Experimental results

Q: What conventional cell volume has been measured for Li2AuBi (fcc, 16 atoms per cell, F-43m, 16 atoms per cell, sample contained a second phase, X-ray diffraction)?
A: 294.1 Å³.

Q: What conventional cell volume has been measured for ScFeO3 (R3c, hexagonal axes, 30 atoms per cell, powder)?
A: 325.9 Å³.

Task: give the experimental result for LiGe2N3 (Cmc21, Z = 4, 293 K, powder XRD).
Answer: conventional cell volume 266.3 Å³

Task: give the experimental result for Ba3Ta6Si4O26 (P-62m, Z = 1, diffraction).
Answer: conventional cell volume 542.6 Å³

Task: give the experimental result for ZnS2 (Pa-3, Z = 4).
Answer: conventional cell volume 211.1 Å³

Q: What conventional cell volume has been measured for KHfCuS3 (Cmcm, Z = 4, database listing of the structure in Z. Kristallogr. NCS 213)?
A: 508.6 Å³.

Task: give the experimental result for ErH9C5N2O8 (C2221, Z = 4, 296 K, diffraction).
Answer: conventional cell volume 1030 Å³

Task: give the experimental result for CaCu5 (D2d, P6/mmm, 6 atoms per cell).
Answer: conventional cell volume 91.75 Å³

Q: What conventional cell volume has been measured for Nd2O3 (La2O3 type (D5_2), P-3m1, Z = 1, high-temperature form)?
A: 76.75 Å³.

Task: give the experimental result for Sr2IrO4 (tetragonal layered perovskite, I41/acd, Z = 8, 13 K, diffraction).
Answer: conventional cell volume 776.2 Å³

Q: What conventional cell volume has been measured for ScV6Sn6 (P6/mmm, 13 atoms per cell, single crystal, 295 K, single-crystal X-ray diffraction)?
A: 238.7 Å³.

Q: What conventional cell volume has been measured for BaMg2Bi2 (Al2CaSi2 type, P-3m1, 5 atoms per cell, X-ray diffraction)?
A: 168.1 Å³.

Q: What conventional cell volume has been measured for TiH8N2F5 (Pnma, 64 atoms per cell, 293 K, diffraction)?
A: 531.8 Å³.

Q: What conventional cell volume has been measured for Ba (Im-3m, 2 atoms per cell, 300 K, diffraction)?
A: 126.9 Å³.

Task: give the experimental result for ZnP2 (P43212, 24 atoms per cell, diffraction).
Answer: conventional cell volume 475.6 Å³

Task: give the experimental result for NbN (δ', anti-NiAs type, P63/mmc, Z = 2, nominal formula, NbNx).
Answer: conventional cell volume 42.23 Å³

Q: What conventional cell volume has been measured for CuSe2 (krutaite, Pa-3, Z = 4)?
A: 228.8 Å³.

Q: What conventional cell volume has been measured for LiH2N (I-4, 32 atoms per cell, diffraction)?
A: 260.1 Å³.

Task: give the experimental result for AgBH8C6N4F4 (P-1, Z = 2, 293 K, diffraction).
Answer: conventional cell volume 545 Å³

Task: give the experimental result for AlAgS2 (P3m1, 4 atoms per cell, diffraction).
Answer: conventional cell volume 72.56 Å³

Task: give the experimental result for BaV2TeO8 (P21/c, Z = 4, 293 K, diffraction).
Answer: conventional cell volume 722.7 Å³

Q: What conventional cell volume has been measured for TiO2 (rutile, P42/mnm, Z = 2, powder XRD)?
A: 62.13 Å³.

Task: give the experimental result for SiO2 (P42/mnm, Z = 2, diffraction).
Answer: conventional cell volume 46.54 Å³

Q: What conventional cell volume has been measured for ZnPo (F-43m, 8 atoms per cell)?
A: 247.7 Å³.